Values from experiment

composition & method & cell volume [Å³] \\
\hline
C6H12O3N10 (P-1, Z = 2, 296 K, diffraction) & experiment & 583.1 \\
PbPt3 (AuCu3 I type (L1_2), Pm-3m, 4 atoms per cell) & experiment & 66.43 \\
Mn3AlC (perovskite, Pm-3m, 5 atoms per cell, carbon content x about 1 to 1.2) & experiment & 57.96 \\
Sr6Co5O15 (R32, hexagonal axes, 78 atoms per cell, diffraction) & experiment & 993.9 \\
KB2H3O5 (P-1, Z = 4, 296 K, diffraction) & experiment & 452.5 \\
CdSe (wurtzite, P63mc, Z = 2) & experiment & 112.2 \\
HgS (metacinnabar, F-43m, Z = 4) & experiment & 205.7 \\
TmN (Fm-3m, Z = 4, diffraction) & experiment & 111.2 \\
LiReO3 (LiNbO3 type, R3c, hexagonal axes, 30 atoms per cell, X-ray powder diffraction) & experiment & 301.4 \\
CoGa2O4 (alloy, Fd-3m, 56 atoms per cell) & experiment & 577.6 \\
PbCl2 (Pnma, 12 atoms per cell, diffraction) & experiment & 310.9 \\
Pu (δ, Fm-3m, 4 atoms per cell, high-temperature phase) & experiment & 99.71 \\
MgGa2O4 (alloy, Fd-3m, 56 atoms per cell, powder X-ray diffraction) & experiment & 568.1 \\
TaAl3 (D0_22, I4/mmm, 16 atoms per cell, face-centred tetragonal cell) & experiment & 250.9 \\
TaC (B1, Fm-3m, Z = 4) & experiment & 88.18 \\
Eu2PBr (R-3m, hexagonal axes, Z = 3) & experiment & 364.7 \\
ZnH14C4S2N6Cl2 (P212121, Z = 4, 293 K, diffraction) & experiment & 1305 \\
Ba4Ga4SnSe12 (P-421c, 42 atoms per cell, 153 K, diffraction) & experiment & 1205 \\
LaMg2 (Fd-3m, 24 atoms per cell, diffraction) & experiment & 675.4 \\
CaRu2P2 (I4/mmm, Z = 2, powder X-ray diffraction) & experiment & 160.8 \\
Yb4Sb6Rh7 (Im-3m, Z = 2, 293 K, diffraction) & experiment & 647.8 \\
C16H14Cl2Mo2N6O5 (P-1, Z = 1, 180 K, diffraction) & experiment & 538.4 \\
Ti4MnBi2 (tetragonal V4SiSb2-type, I4/mcm, Z = 4, 300 K, powder X-ray diffraction) & experiment & 549.1 \\
Co2MnGa (L21, Fm-3m, 16 atoms per cell, 298 K) & experiment & 192.1 \\
HfIr (CsCl type, Pm-3m, Z = 1) & experiment & 33.08 \\
C12H16FeN2O8 (P-1, 39 atoms per cell, 293 K, diffraction) & experiment & 353.8 \\
Zr6Ni16Si7 (Th6Mn23 type (G phase), Fm-3m, Z = 4) & experiment & 1507 \\
HC6OF5 (P21/c, 52 atoms per cell, 269 K, diffraction) & experiment & 625.3 \\
HoH9C4N2O8 (Pca21, Z = 4, 290 K, diffraction) & experiment & 913.7 \\
Tb11Pd4In9 (Cmmm, Z = 2, powder XRD) & experiment & 1168 \\
V (bcc, Im-3m, 2 atoms per cell) & experiment & 27.82 \\
La2Ti3Ag2O10 (I4/mmm, 34 atoms per cell, diffraction) & experiment & 422.6 \\